Computed values

CsCl-type ScPd by vdW-DF2 → unit-cell parameter a 3.382 angstrom [experiment: a = 3.283 Å (CsCl type)]
Gd5Si3 [P63/mcm] by rev-vdW-DF2 → unit-cell parameter a 8.532 angstrom, unit-cell parameter c 6.358 angstrom [experiment: a = 8.51, c = 6.39 Å (Mn5Si3 type)]
BaCo6As2 [P4/mmm], +1.6% biaxial strain in the (001) plane by PBEsol → unit-cell parameter a 3.748 angstrom, unit-cell parameter c 9.587 angstrom, mass per unit volume 7.901 g/cm3, mean nearest-neighbour distance 2.442 angstrom, shortest bond length from As to its first coordination sphere 2.315 angstrom, maximum distance from As to its first-shell neighbors 2.315 angstrom
Mg8La, (110) thin film, thickness ≈ 14 Å, indexed as {100} in the underlying cubic cell by PBEsol → unit-cell parameter a 4.788 angstrom, lattice parameter b 13.55 angstrom, mean nearest-neighbour distance 3.150 angstrom, vertical distance between the top and bottom atoms 11.52 angstrom
IrBi3O7 [Cmcm] by PBEsol → unit-cell parameter a 7.675 angstrom, lattice parameter b 10.67 angstrom, unit-cell parameter c 7.467 angstrom
Ir2PtNiAl2 [P4mm] by r2SCAN → unit-cell parameter a 2.921 angstrom, unit-cell parameter c 9.346 angstrom, mass per unit volume 14.41 g/cm3, mean nearest-neighbour distance 2.513 angstrom, average distance from Ni to its 13 nearest neighbors 2.662 angstrom
CuNbO3 [C2/m] by HSE06 → unit-cell parameter a 9.541 angstrom, lattice parameter b 8.534 angstrom, unit-cell parameter c 6.881 angstrom, mass per unit volume 4.850 g/cm3, mean nearest-neighbour distance 1.841 angstrom, angle β between the conventional lattice vectors a and c 88.33 degrees [experiment: a = 9.499, b = 8.439, c = 6.768 Å (powder X-ray diffraction, on the paper's own axes)]
C1b MnPtSn by r2SCAN → unit-cell parameter a 6.202 angstrom, mass per unit volume 10.27 g/cm3, mean nearest-neighbour distance 2.686 angstrom, average distance from Pt to its 8 nearest neighbors 2.686 angstrom [experiment: a = 6.264 Å (polycrystal)]
BaLa2PdO5 [P4/mbm], Fe-on-Pd substitution, site fraction 1/4 by HSE06 → unit-cell parameter a 6.870 angstrom, unit-cell parameter c 5.923 angstrom, mean dopant–neighbour distance over the 4 closest atoms 1.971 angstrom, relative change in volume per atom 0.027 %